compound; space group; system; observed; functional; remark; computed bandgap [eV]
Ga2Ni3Ba; P6/mmm, #191; -; -; DFT (PBEsol); -; 0.00
NaKPH; P3m1, #156; (11-20) surface plane, 9.9 Å slab; -; TM; -; 0.82
B3NP2; Imm2; -1.5% uniaxial strain along [010]; -; hybrid DFT (HSE06); -; 1.64
Ag2VPO6; C2/m; +1% biaxial strain in the (100) plane; -; RS-DDH; -; 3.79
CuKRbAs; P2_1/m, #11; -; -; hybrid DFT (HSE06); -; 1.86
PtRh6Mo2; C2/m, #12; -; -; DFT (r2SCAN); -; 0.00
Li4Sr3Si2N6; C2/m; -; -; hybrid DFT (HSE06); -; 3.21
K2Fe(PO4)2; P-3; -; -; hybrid DFT (HSE06); -; 0.50
Ni2ZrSi2; Fmmm, #69; -; -; MS-B86bl; -; 0.00
GaCu2BS4; I-4, #82; -; -; an optimally tuned hybrid with spin-orbit coupling; -; 3.27
AuCuSr2O4; C2/m, #12; -; -; DFT-LDA; -; 0.96
Ga2Mg2CaN4; Cm, #8; -; -; GW (G₀W₀@r²SCAN); -; 2.98
CaMnCr4Se8; F-43m; -; -; HISS; -; 1.64
TeF6; Pnma, #62; -; -; DD-r²SCANH with spin-orbit coupling; -; 11.41
CdI2-type VCl2; P-3m1, #164; -; -; r²SCAN+D3; -; 2.52
AgTaHf; P4/nmm, #129; -; -; DFT (r2SCAN); -; 0.00
Sb2B3P4As; R3m, #160; -; -; hybrid DFT (HSE06); -; 0.00
CeP; Pm-3m; -; -; hybrid DFT (HSE06); -; 0.00
Mg3BeS2Te2; R3m, #160; -; -; hybrid DFT (HSE06); -; 2.37
Bi2OS2; P4/nmm, #129; -2.25% equibiaxial strain in (001); Bi2OS2 (P4/nmm): optical gap 0.99 eV (from a Tauc plot that assumes a direct transition, at an unstated temperature, by diffuse reflectance, on a powder); DD-PBE0; -; 1.22
CeEuF6; Fm-3m; -; -; hybrid DFT (HSE06); -; 0.11
Sr6MgZrB6O18; R-3, #148; -; -; hybrid DFT (HSE06); -; 6.17
PdTi2N; R-3m, #166; -; -; hybrid DFT (HSE06); -; 0.00
KNa2ZnH5; Immm; -; -; DFT (r2SCAN); -; 1.31
Ge2N2O; Cmc21; +1% uniaxial strain along [010]; -; DFT-LDA; -; 2.84
CoCdOS; P4/nmm, #129; (101) surface plane, 10.2 Å slab; -; hybrid DFT (HSE06); doubtful; 1.82
RuMnVSi; F-43m, #216; -; -; hybrid DFT (HSE06); -; 0.29
SiClF3; Cmc2_1, #36; -; -; hybrid DFT (HSE06); -; 8.03
RbAgThS3; Cmcm; -; -; hybrid DFT (HSE06); -; 3.38
palmierite-type Nb2Ba3O8; -; -; -; hybrid DFT (HSE06); -; 6.15
Ba3Y2O6; I4/mmm; -; -; hybrid DFT (HSE06); -; 3.99
La2TaON3; Immm; -; -; hybrid DFT (HSE06); -; 1.26